1. magnesium tantalate [P321, No. 150]: GW (G0W0 from r2SCAN) calculated E_gap 5.5 eV; vs measured: MgTa2O6 (P42/mnm): band gap = 4.28 eV (absorption edge in optical transmission)
2. CaGe(BO3)2 [R-3], Er on Ca's site, in the growth that favours it most: r2SCAN with HSE06 band edges formation energy ΔEf with the Fermi level at the center of the bandgap 0.26 eV
3. Y5Zr4Co4 [I4/m, No. 87]: r²SCAN B0 72 GPa
4. ZnNi2O4 [I4_1/a, No. 88]: GGA-PBEsol volumetric mass density 6.04 g/cm3, energy above the convex hull of competing phases -1 meV/atom, density of states at the Fermi energy 0.41 per eV per atom